Calculated properties

r²SCAN run on tetragonal Cu2HgPbSe4 in I-42m finished: cell volume per atom = 26 Å3/atom
r²SCAN run on rock-salt NbC in Fm-3m finished: cell volume per atom = 11 Å3/atom; vs observed: volume 11.16 Å³/atom (diffraction)
r²SCAN run on monoclinic Sr3RhO6 in C2/m finished: cell volume per atom = 15 Å3/atom
r²SCAN+rVV10 run on monoclinic Rb2Pb3Br8 in C2/m finished: cell volume per atom = 41 Å3/atom
r²SCAN+U run on tetragonal CdUMoO6 in P4_2nm finished: cell volume per atom = 13 Å3/atom
r²SCAN run on KNaLiNiO2 in I-4m2 finished: cell volume per atom = 15 Å3/atom
r²SCAN run on monoclinic Y4Ga2O9 in P2_1/c finished: cell volume per atom = 14 Å3/atom
r²SCAN run on trigonal InGeSi in P-3m1 finished: cell volume per atom = 24 Å3/atom
MS2 run on B2 BaTe finished: cell volume per atom = 37 Å3/atom; vs observed: BaTe (Fm-3m): volume 42.62 Å³/atom (diffraction)
optB88-vdW run on rhombohedral CsRhS2 in R3m finished: cell volume per atom = 23 Å3/atom
GGA-PBEsol run on rhombohedral LaCoH6 in R-3m, biaxially strained by -1.5% in the (0001) plane finished: cell volume per atom = 8 Å3/atom
r²SCAN+rVV10 run on tetragonal Cu2Sn3SiN4 in P-42_1m finished: cell volume per atom = 18 Å3/atom